Compound & Space group & Case & Method & Remark & Result & observed \\
\hline
SrLaBi₂S₆ & P2₁/c, #14 & - & r2SCAN+rVV10 & - & unsigned quadrupole coupling constant (QCC) of La 30.9 MHz; max. NQR freq. (La) 6.60 MHz & - \\
amorphous Ge40S60 & - & - & r2SCAN+rVV10 & a learned potential made the glass & mass density 3.14 g/cm3 & - \\
CuInSeS & Cc, #9 & Co replacing Cu & r2SCAN with HSE06 band edges & further charges may be stable & number of unpaired electrons (q = +1) 3; number of unpaired electrons (q = 0) 2 & - \\
La2Pt2O5 & P42/m & - & DFT (r2SCAN) & - & number of electrons in occupied 2p states per O atom 4.8; normalized first moment of the occupied O 2p projected density of states about the VBM -3.73 eV & - \\
KAgIrF₆ & P312, #149 & - & DFT (r2SCAN) & - & main component V_zz of the EFG tensor at K 0.196 ×10²¹ V/m²; EFG asymmetry parameter η at the K site 0.00; unsigned quadrupole coupling constant (QCC) of K 0.286 MHz; max. NQR freq. (K) 0.143 MHz; main component V_zz of the EFG tensor at Ag 5.94 ×10²¹ V/m²; EFG asymmetry parameter η at the Ag site 0.00 & - \\
Al2CS & I-42d & - & hybrid DFT (HSE06) & - & calculated lowest direct bandgap 2.535 eV & - \\
MnCo3Ga4 & P4/mmm & (104) surface, ending in MnCo3Ga4 over MnCo3Ga4 & DFT (r2SCAN) & - & mean of the two principal surface stresses (tension positive) 2.4 N/m & - \\
Zr₆Co₁₆Si₇ G phase & - & - & DFT (r2SCAN) & - & total magnetic moment per atom 0.00 μ_B/atom & - \\
RbNa₂Np₃S₈ & Cm, #8 & - & r2SCAN+rVV10 shifted to the HSE06 gap & - & zero-frequency electronic refractive index 2.47; ε_∞ 6.11; n at 589 nm 2.21; optical anisotropy Δn in the long-wavelength limit 0.502; optical birefringence at 589 nm 0.464; photon energy hν at the 1 per micron onset of direct absorption 1.37 eV & - \\
Ba2Ni7F18 & P-1 & neutral F vacancy, site 2i at 0.32 0.51 0.47, F-rich & r2SCAN+U & - & change in net magnetic moment -1 μB & - \\
CaNiIn₄ & Pmma, #51 & - & DFT (r2SCAN) & - & average volume per atom 22.5 A^3/atom & CaNiIn4 (Cmcm): volume = 22.13 Å³/atom (diffraction) \\
Y₂CoNiSi₄ & Amm2, #38 & - & DFT (r2SCAN) & - & average Y Bader charge 1.69 e; average Co Bader charge -1.06 e; average Ni Bader charge -1.01 e; average Si Bader charge -0.33 e & - \\
CaGeAs & P4/nmm, #129 & - & DFT (r2SCAN) & - & resistivity–mean free path product along the worst axis 45.8 ×10⁻¹⁶ Ω m² & - \\
K₂CoCl₄F₂ & C2/m, #12 & - & r2SCAN+SOC & - & magnetic anisotropy constant K 0.21 MJ/m³; E_MCA 0.26 meV per magnetic atom & - \\
CaAgZn₄ & F4̄3m, #216 & Zr replacing Ca, 1 in 4 & r2SCAN+SOC & doubtful & ΔE_sub 0.27 eV & - \\
Fr2AgAuCl6 & I4/mmm & - & r2SCAN+rVV10 & - & energy above the ground-state hull 0.0 meV per atom; ρ 5.50 g/cm3; ΔH_f (incl. SOC) -1.363 eV/atom & - \\
Sr₆HoSc(BO₃)₆ & R3̄, #148 & - & DFT (r2SCAN) & 4f levels left out & energy above the ground-state hull 0.0 meV per atom; ρ 4.51 g/cm3 & - \\
Ta₄W₂TiAl & P4/mmm, #123 & 2 + 2 superlattice & PET-OMat-S (machine-learned potential) & - & heat of formation -0.06 eV/atom & - \\
orthorhombic MgGeN₂(100) grown on rhombohedral RbLaO₂(0001) & - & - & r2SCAN+rVV10 & - & ideal work of separation (W_sep) 0.300 J/m^2; shortest nearest-neighbour distance across the interface 3.15 Å; interface dipole 2.06 eV & - \\
ZnInGaO4 & R3m & V on Ga's site & hybrid DFT (HSE06) & - & spectral width of the emission at T = 300 K (e⁻ capture, initial q = +2) 0.70 eV & - \\
Mg₃ZnSTe₃ & R3m, #160 & - & DFT (PBEsol) & - & calculated lowest direct bandgap 1.522 eV & - \\
Sc₄AsTeSe₂ & P2/m, #10 & - & DFT (r2SCAN) & - & bulk modulus 81 GPa & - \\
ZrCuSn & P6₃/mmc, #194 & - & DFT (r2SCAN) & - & partial DOS of Zr 4d states at E_F per eV and Zr atom 0.71; partial DOS of Cu 3d states at E_F per eV and Cu atom 0.071; partial DOS of Sn 5s states at E_F per eV and Sn atom 0.008; partial DOS of Sn 5p states at E_F per eV and Sn atom 0.088 & - \\
CrNiIr₂ & Pmmm, #47 & - & DFT (r2SCAN) & - & bulk modulus 253 GPa & - \\
Ba2Fe2AlF11 & P32 & - & r2SCAN+U & - & average volume per atom 13.8 A^3/atom & - \\
SrCu12 & I4/mmm & - & DFT (r2SCAN) & - & spectral extent of optical hyperbolicity 0.00 eV; mean imaginary part of the interband dielectric function from 800 to 2500 nm 50 & - \\
TaNb2Ir & P42/mmc & - & DFT (r2SCAN) & - & C11 471 GPa; C12 133 GPa; C13 123 GPa; C33 479 GPa; C44 90.8 GPa; C66 94.5 GPa & - \\
Ba₃La₄O₉ & R3̄, #148 & - & DFT (PBEsol) & - & heat of formation -3.07 eV/atom & - \\
La4Zn3Al & R-3m & - & DFT (r2SCAN) & - & total magnetic moment per atom 0.00 μ_B/atom & - \\
Fe₅Si₃ & Pbam, #55 & - & DFT (r2SCAN) & - & ħω_p 1.87 eV; Fermi-surface rms average of v_F 1.67 ×10⁵ m/s; electrical resistivity times electron MFP 25.5 ×10⁻¹⁶ Ω m²; minimum plasma energy ħω_p 1.47 eV; ω_p,max 2.44 eV; electrical resistivity times electron mean free path (ρ·λ) for transport along the best axis 15.6 ×10⁻¹⁶ Ω m² & - \\
GaSbO₃ & R3m, #160 & at 1.5 GPa & DFT (r2SCAN) & without LO-TO splitting & ω_max(Γ) 694 cm⁻¹ & - \\
RbTlHfSe₃ & P2₁/m, #11 & - & r2SCAN+rVV10 & - & main component V_zz of the EFG tensor at Hf -5.06 ×10²¹ V/m²; EFG asymmetry parameter η at the Hf site 0.58; unsigned quadrupole coupling constant (QCC) of Hf 412 MHz; max. NQR freq. (Hf) 85.1 MHz & - \\